Computed values

Experimentally, Li2S3Si (equilibrium orthorhombic, Cmc21) has a density of 1.97 g/cm³ (calculated from lattice parameters). When Li2S3Si (space group No. 9) is calculated with r2SCAN, the crystal density is 1.96 g/cm3, the energy above the lowest-energy combination of other phases is -7 meV per atom and the cohesive energy is 3.99 eV atom⁻¹.

When CSi3 (space group P3m1) is calculated with PBE, the frequency of the lowest Γ-point optical mode (negative values denote imaginary frequencies) is 138.5 1/cm.

We ran PBEsol on Pb4Sn2S4TeSe (space group C2) and found that its volume per atom is 26.7 Å³/atom.

Experimentally, unstrained Cl3NiRb (P63/mmc) has a = 6.93, c = 5.89 Å (20 K, indexing of a neutron Laue pattern). We ran r2SCAN on hexagonal perovskite Cl3NiRb (-1% uniaxial strain along [0001]) and found that its cell parameter a is 6.981 Å, its cell length c is 5.825 Å, its crystal density is 3.384 g/cm3, its mean nearest-neighbor separation is 2.617 Å, its distance from nickel to the closest atom in its first coordination shell is 2.398 Å and its first-shell Ni bond distance (max.) is 2.398 Å.